{"formula": "TiNb2Mn intermetallic", "sg": "#139", "xc": "r2SCAN", "formation energy from the elements [eV per atom]": 0.03}
{"formula": "MgNi2 intermetallic", "sg": "#194", "xc": "r2SCAN", "unscreened Drude plasma energy [eV]": 4.21, "unscreened plasma energy (minimum over polarisation directions) [eV]": 3.71, "position of the lowest plasmon resonance [eV]": 10.90, "plasmonic FOM (−Re ε/Im ε) at 633 nm": 0.44, "solar absorptance of an opaque sample [%]": 34, "daylight transmission at 10 nm thickness [%]": 25}
{"formula": "RbAg2VCl8 (rubidium silver vanadium chloride)", "sg": "#2", "xc": "r²SCAN+rVV10", "rubidium 4p occupation number per atom": 6.0, "mean energy of the filled rubidium 4p states measured from the valence band edge [eV]": -9.43, "silver 4d occupation number per atom": 9.7, "mean energy of the filled silver 4d states measured from the valence band edge [eV]": -2.47, "vanadium 3d occupation number per atom": 3.4, "mean energy of the filled vanadium 3d states measured from the valence band edge [eV]": -3.07}
{"formula": "thoreaulite (SnTa2O6)", "case": "native tantalum interstitial", "xc": "HSE06", "trap level E_t − E_v (+1/0) [eV]": 2.49, "trap depth E_c − E_t (+1/0) [eV]": 0.55}
{"formula": "anatase titania", "sg": "#141", "experiment": "volume 11.37 Å³/atom (298 K, diffraction)", "xc": "r²SCAN+D4", "volume per atom [Å^3/atom]": 11.3}
{"formula": "Zr2NbC2 (zirconium niobium carbide)", "sg": "#12", "xc": "r2SCAN", "formation energy from the elements [eV per atom]": -0.75}
{"formula": "ScAgZn2 intermetallic", "sg": "#225", "xc": "r2SCAN", "C11 [GPa]": 120, "C12 [GPa]": 83.8, "C44 [GPa]": 70.7}
{"formula": "Ti2SiGeO8", "sg": "#119", "xc": "r²SCAN-L", "volume per atom [Å^3/atom]": 10.2}
{"formula": "RbCuPtCl6 (rubidium copper platinum chloride)", "sg": "#149", "xc": "r²SCAN+rVV10", "volume per atom [Å^3/atom]": 27.7}
{"formula": "BaInO3 (barium indium oxide)", "sg": "#221", "case": "neutral missing barium atom, 35-atom supercell", "xc": "r2SCAN", "near-Fermi-level density of states (DOS, window half-width ≈ 0.4 eV) [states/eV per atom]": 1.037}
{"formula": "SiGe5P6", "sg": "#8", "xc": "HSE06+D3(BJ)", "near-Fermi-level density of states (DOS, window half-width ≈ 0.4 eV) [states/eV per atom]": 0.027, "maximum phonon frequency at Γ (simulation cell) [cm⁻¹]": 500.6, "energy relative to the composition-weighted average of SiP and GeP in their R-3m forms [meV/atom]": 1.801}
{"formula": "Hf3Ta3ZrV2 intermetallic", "sg": "#146", "xc": "PBEsol", "R at 589 nm [%]": 58.13, "n(589 nm)": 2.635, "extinction coefficient at 589 nm": 3.458, "n(193 nm)": 1.194, "extinction coefficient at 193 nm": 2.579}
{"formula": "RuAs3O9", "sg": "#2", "xc": "r2SCAN", "average Bader charge of Ru [e]": 1.70, "average Bader charge of As [e]": 2.80, "average Bader charge of O [e]": -1.12}
{"formula": "Sr2BiAlSe5", "sg": "Cmc21", "xc": "r²SCAN+rVV10", "bulk modulus B_0 [GPa]": 45}
{"formula": "BaMnGeS4", "sg": "#43", "xc": "r²SCAN+rVV10", "m_h* (∥ b) [mₑ]": 4.9, "hole effective mass along [001] [mₑ]": 15}
{"formula": "Ti2FeIr2PdZnGa", "sg": "I212121", "case": "+1.2% uniaxial strain along [100]", "xc": "PBEsol", "magnetic moment per atom [μB/atom]": 0.03}
{"formula": "TaNbBi2O10 (tantalum niobium bismuth oxide)", "sg": "#38", "xc": "r2SCAN", "mass per unit volume [g/cm^3]": 5.594, "nearest-neighbor distance averaged over all atoms [Å]": 1.920, "cell parameter a [Å]": 7.226, "b-axis length [Å]": 7.224, "unit-cell parameter c [Å]": 9.687, "average Bi-site bond length (5 nearest neighbors) [Å]": 2.042}
{"formula": "I41/amd Sn(100) on Cmce BaSiN2(010)", "xc": "r²SCAN+rVV10 with HSE06 band edges", "remark": "this method failed a lab check: a barrier's change between two metals on one substrate", "n-type Schottky barrier height [eV]": 3.67, "p-type Schottky barrier height [eV]": 0.47}
{"formula": "Ca6AgSi2", "sg": "Immm", "xc": "r2SCAN", "resistivity × MFP, worst axis [×10⁻¹⁶ Ω m²]": 114, "degree of transport spin polarisation [%]": 10}
{"formula": "corundum (aluminum oxide)", "case": "fluorine substitutional on oxygen adjacent to a carbon substitutional on aluminum", "xc": "PBE0", "remark": "C_Al–F_O(-3) has rearranged away from the named sites; C_Al–F_O(-4) can rearrange into a lower defect; C_Al–F_O(-4) has rearranged away from the named sites; C_Al–F_O(-4) may not be converged; C_Al–F_O can rearrange into a lower defect", "trap level E_t − E_v (−3/−4) [eV]": 6.96}
{"formula": "SnSi2 (tin silicide)", "sg": "#119", "case": "(001) in-plane biaxial strain of -1%", "xc": "LDA", "volume per atom [Å^3/atom]": 23.9}
{"formula": "C4H8BF4LiO", "sg": "P21/c", "experiment": "volume 9.82 Å³/atom (110 K, diffraction)", "xc": "r²SCAN+rVV10", "volume per atom [Å^3/atom]": 8.9}
{"formula": "CaPb3S4 (calcium lead sulfide)", "sg": "#65", "xc": "r²SCAN+rVV10", "E_hull [meV/atom]": 15, "cohesion energy [eV per atom]": 4.09, "mass per unit volume [g/cm^3]": 6.43, "DFT+SOC formation energy [eV per atom]": -1.017}
{"formula": "Sc2CoSn6 intermetallic", "sg": "#65", "xc": "r2SCAN", "shear modulus [GPa]": 43.6, "E [GPa]": 109, "Poisson's coefficient ν": 0.26, "mass per unit volume [g/cm^3]": 7.13, "bulk modulus under hydrostatic loading [GPa]": 73.8, "universal elastic anisotropy (A_U)": 0.26}
{"formula": "HfZr3CN3", "sg": "#221", "xc": "LDA", "remark": "without LO-TO splitting", "maximum zone-center phonon frequency (no LO-TO splitting) [cm⁻¹]": 567}
{"formula": "CoO2H (cobalt oxide hydroxide)", "sg": "#166", "xc": "r²SCAN+U", "principal EFG component V_zz at the Co site [×10²¹ V/m²]": -0.085, "asymmetry parameter of the electric field gradient at Co": 0.00, "magnitude of the Co quadrupole coupling constant [MHz]": 0.860, "highest pure quadrupole resonance frequency of cobalt [MHz]": 0.184, "principal EFG component V_zz at the O site [×10²¹ V/m²]": 1.11, "asymmetry parameter of the electric field gradient at O": 0.00}
{"formula": "Fe2NbTe3", "sg": "P21/m", "xc": "r²SCAN+rVV10", "formation energy from the elements [eV per atom]": -0.29}
{"formula": "TaNbVMo intermetallic", "sg": "#216", "xc": "r2SCAN", "Fermi-level DOS including spin-orbit effects [per eV per atom]": 0.88}
{"formula": "Ag2ZnSiSe4", "sg": "#82", "case": "n-type carriers", "xc": "r²SCAN + spin-orbit coupling", "thermoelectric power at 600 K and a carrier density of 1e+18 cm⁻³ [uV/K]": -337, "thermoelectric power at 600 K and a carrier density of 1e+19 cm⁻³ [uV/K]": -157, "thermoelectric power at 600 K and a carrier density of 1e+20 cm⁻³ [uV/K]": -49}
{"formula": "TaNb2Si2 (tantalum niobium silicide)", "sg": "#127", "case": "(110) in-plane biaxial strain of -0.8%", "xc": "PBEsol+DMFT", "largest long-lived d-shell local moment in the paramagnetic state [μ_B]": 0.057, "max. d-shell μ_inst [μ_B]": 1.704, "quasiparticle mass renormalisation": 1.046}
{"formula": "MnPd8Au2 intermetallic", "sg": "#12", "xc": "r2SCAN", "μ_0M [T]": 0.43, "spin polarization ratio at the Fermi level [%]": -48}
{"formula": "Sc6CuP2 (scandium copper phosphide)", "sg": "#189", "xc": "r2SCAN", "colour parameter L*": 71, "a* value": 3, "CIELAB b* (+ yellow, − blue)": 9, "CIELAB chroma C*": 9}